- AsVZr (Pnma): r2SCAN net moment 0.00 μB/atom
- RhCo3 (P-6m2), +1% uniaxial strain along [0001]: LDA net moment 1.30 μB/atom
- Sr2CaPuO6 (P21/c): r2SCAN+U net moment 0.20 μB/atom
- Ca3MgFe2(CO3)6 (P-1): r2SCAN+U net moment 0.00 μB/atom
- monoclinic barium iridium trioxide (C2/m): r2SCAN net moment 0.00 μB/atom; vs experiment: net moment 0.006 μB/atom (a weak ferromagnet's, saturated only at 20 T, at 5 K)
- Ru₃Ta₂V (Cmmm): r2SCAN net moment 0.00 μB/atom
- barium nickel trioxide (P6₃cm): r2SCAN net moment 0.00 μB/atom
- Cs₂GdLaO₄ (P3̄m1): r2SCAN net moment 0.00 μB/atom
- B₄Ir₅La₂ (Fmmm): r2SCAN net moment 0.00 μB/atom
- Nb₃S₄Se₄Ti (P3m1): r2SCAN+D3(BJ)-ATM net moment 0.21 μB/atom
- Sr6P3F (Cmc21): r2SCAN+rVV10 net moment 0.18 μB/atom
- ZrTaVO6 (P42nm): r2SCAN+U net moment 0.00 μB/atom